Computed values

crystal  symmetry  system  theory  remark  cell volume per atom [Å3/atom]  measured
tetragonal ordered Sr₀.₂₅Ca₀.₇₅Sn₃  No. 123  -  r²SCAN  -  27  -
CsTiI2Cl  Cmcm  -  r2SCAN+U+rVV10  -  36  -
Ta2NbV3AsP5  Cm  -  SevenNet-0 (machine-learned potential)  -  15  -
In2Al4N5Sb  P3m1  -  r²SCAN  -  15  -
trigonal LaCeSbBr₂  No. 156  -  r2SCAN+rVV10  -  34  -
TlCdClF2  P4mm  -  r2SCAN+rVV10  -  21  -
hexagonal intermetallic Mn₃Ir  No. 194  -  GGA-PBEsol  -  11  -
cubic La₂₀Mn₈AgC₁₂Sb₇  No. 225  -  r²SCAN  -  23  -
β-ZnC₂O₄  -  -  r²SCAN  -  10  -
rhombohedral Li₂PaSbO₆  No. 148  -  r²SCAN  -  12  -
cubic tantalum iridium germanide (TaIrGe)  No. 216  -  PET-OMat-S (machine-learned potential)  -  18  -
cubic intermetallic Pt₃Pb₇  No. 229  -  r²SCAN  -  26  -
rhombohedral calcium iron ruthenium selenide (Ca₃FeRuSe₈)  No. 160  -  GGA-PBEsol  -  24  -
orthorhombic In₃Ga₃NPSb₄  No. 25  -  r²SCAN  -  27  -
cubic Pt₉As₆Te₂  No. 225  -  r2SCAN+rVV10  -  21  -
wurtzite HgTe  No. 186  -  r2SCAN+rVV10  -  35  HgTe (F-43m): volume 33.70 Å³/atom (diffraction)
orthorhombic strontium zirconium oxide (Sr₃ZrO₅)  No. 62  -  r²SCAN  -  16  -
Ca2Mg3Ga  R-3m  -  optB86b-vdW  -  25  -
triclinic Ba(VO)₂(PO₄)₂·4H₂O  No. 2  -  r2SCAN+U  -  10  -
Cs2CuMgCl5  Cmc21  -  r2SCAN+rVV10  -  29  -
GdCu4Al8  I4/mmm  -  r²SCAN  -  15  -
monoclinic Cs₃Bi₂P₃S₁₂  No. 14  -  r2SCAN+rVV10  -  28  -
monoclinic aluminum tantalum selenide (AlTaSe₄)  No. 13  -  GGA-PBEsol  -  22  -
tetragonal LiCuInAlTe₄  No. 82  -  vdW-DF2  -  33  -
cubic Np  No. 229  -  MS-B86bl  -  17  Np (Pnma): volume 19.22 Å³/atom (diffraction)
tetragonal intermetallic Fe₂Ni₉Au  No. 123  -  r²SCAN  -  11  -
rhombohedral RbBrCl₂  No. 166  -1% isotropic strain within the (0001) plane  HSE06  -  32  -
Ga₀.₈₇₅Fe₀.₁₂₅P  No. 216  configurationally random alloy  r²SCAN  HSE06's gap comes out narrower than the semilocal one, so one of them is wrong  20  -
rhombohedral ordered Ge₀.₅Si₃.₅C  No. 160  -1.5% isotropic strain within the (112̄0) plane  SevenNet-0 (machine-learned potential)  -  16  -
triclinic rubidium potassium tin selenide (RbKSnSe₃)  No. 2  -  r2SCAN+rVV10  -  34  -
triclinic LaNi₂SbO₆  No. 2  -  r2SCAN+U+rVV10  -  12  -
LiSrMgAu2  I-4m2  -  r²SCAN  -  23  -